Calculated properties

[r2SCAN+rVV10] orthorhombic Ni2Se [Cmcm]: logarithmic derivative of the magnetic moment with respect to volume = 1.05, incompressibility K = 45.1 GPa
[PBEsol+DMFT] WSnS4 [Cm], Fe substituting for W, 1 in 6: highest long-lived on-site d-electron moment in the paramagnetic (PM) phase = 0.554 μB, largest instantaneous d-electron local moment = 1.845 μB
[r2SCAN+rVV10] tetragonal ordered GaSb0.75As0.25 [I-42m]: ΔEf = -0.25 eV per atom
[DFT (r2SCAN)] cubic RuSeS [P213] (remark: signs depend on the cell's orientation): electro-optic tensor element r41 = 0.20 pm/V
[vdW-DF] monoclinic TiSnS2Se2 [C2/m], +1.6% biaxial strain parallel to (100): average DOS within approximately ±0.2 eV of the Fermi level = 0.246 states/eV per atom
[DFT-PBEsol] hexagonal Mg2Rh(10-10) surface [P-62m], slab thickness = 12.9 Å: average DOS within approximately ±0.2 eV of the Fermi level = 0.353 states/eV per atom
[DFT (r2SCAN)] AuInO2 [R-3m], (11-20) surface, ending in AuInO2 over AuInO2: outward relaxation of surface Au atoms relative to the slab center = -0.09 Å, outward relaxation of surface In atoms relative to the slab center = -0.15 Å, outward relaxation of surface O atoms relative to the slab center = -0.02 Å
[HSE06 with spin–orbit coupling] orthorhombic Ba2SrCaSb2O [Immm], holes: thermopower at 600 K for a doping level of 1e+18 cm⁻³ = 471 μV K⁻¹, thermopower at 600 K for a doping level of 1e+19 cm⁻³ = 277 μV K⁻¹, thermopower at 600 K for a doping level of 1e+20 cm⁻³ = 104 μV K⁻¹, thermopower at 600 K for a doping level of 1e+21 cm⁻³ = 40 μV K⁻¹
[DFT (LDA)] hexagonal Ru9Ni [P-6m2]: average DOS within approximately ±0.2 eV of the Fermi level = 0.911 states/eV per atom
[DFT (r2SCAN)] monoclinic potassium holmium double tungstate(22-1) surface, O-terminated, with KWO beneath, from the bulk band edges (remark: 4f levels left out): surface ionisation energy = 7.19 eV
[DFT (r2SCAN)] Pt9InSb2 [P4/mmm]: L* value = 83, a* value = -2, CIELAB b* = 2, colour coordinate C* (CIELAB) = 3
[r2SCAN+rVV10] tetragonal La4Ag5Sb7 [I-42m]: ρλ along the worst axis = 624 ×10⁻¹⁶ Ω m²
[DFT (r2SCAN)] amorphous Al26.2Hf10.4Si5O35N23.4 (remark: a learned potential made the glass): static relative permittivity εr = 12.151
[DFT (r2SCAN)] rhombohedral RhIrPt2 [R3m]: interband contribution to ε2 at 3 eV = 14, interband contribution to ε2 at 5 eV = 4.3
[RPA@r2SCAN] rhombohedral MgSc2SiO6 [R-3]: ΔEf = -3.34 eV per atom
[DFT (r2SCAN)] tetragonal Mg5RhAu2In2 [P4/mbm]: electronic density of states at the Fermi level N(EF) = 0.35 per eV per atom
[r2SCAN+U] monoclinic Ba2CuZnCr2F14 [C2/c]: magnetic moment on the copper atom = -0.77 μB, magnetic moment on the chromium atom = 2.39 μB
[GW (G0W0@r2SCAN)] monoclinic Se2I [C2/m]: calculated band-gap energy = 0.89 eV
[hybrid DFT (HSE06)] monoclinic ScNbO4 (scandium niobate) [P2/c], lattice fixed to that of AlNbO4: calculated smallest direct gap = 4.995 eV; vs expt.: unstrained ScNbO4 (monoclinic wolframite-type, P2/c): band gap = 4.8 eV (powder, UV-vis diffuse reflectance)
[DFT (r2SCAN)] rhombohedral MnGe5Te6Se [R3m] (remark: the magnetic order is undecided): energy of the lowest non-ferromagnetic order relative to the ferromagnetic state = -1 meV per magnetic atom
[DFT (r2SCAN)] orthorhombic ZnSe2O5 (zinc diselenite) [Pbcn], (010) facet, ZnO3-terminated, with 2 Se beneath: outward relaxation of surface O atoms relative to the slab center = 0.10 Å, outward relaxation of surface Zn atoms relative to the slab center = -0.30 Å
[DFT (r2SCAN)] tetragonal TmBi2O4I [P4/mmm]: EFG Vzz (Bi) = -22.2 ×10²¹ V/m², asymmetry parameter η of the Bi EFG tensor = 0.00, Bi NQCC (absolute value) = 226 MHz, highest-frequency Bi NQR line = 37.7 MHz, EFG Vzz (O) = 6.19 ×10²¹ V/m², asymmetry parameter η of the O EFG tensor = 0.83
[vdW-DF3-opt1] NbMo2Se2Te4 [P3m1]: ΔEf = -0.44 eV per atom
[r2SCAN+rVV10] Zn2SnTe4 [P-42m]: K/μ = 1.82, vl = 3.36 km/s, transverse speed of sound = 1.89 km/s, mean sound velocity vm = 2.10 km/s, Debye temperature = 198 K, lower limit of lattice thermal conductivity = 0.40 W m-1 K-1